Experimentally, CaSr2TeO6 (P21/c) has a volume of 13.91 Å³/atom (diffraction). Within DFT-r2SCAN, double perovskite CaSr2TeO6 is found to have a volume of 13.9 Å³/atom. Hf2TiSe4Te2 (P3m1) was studied in HSE06+D3(BJ) (remark: doubtful: it includes the strain energy of another functional's geometry), where its formation energy equals -1.25 eV/atom.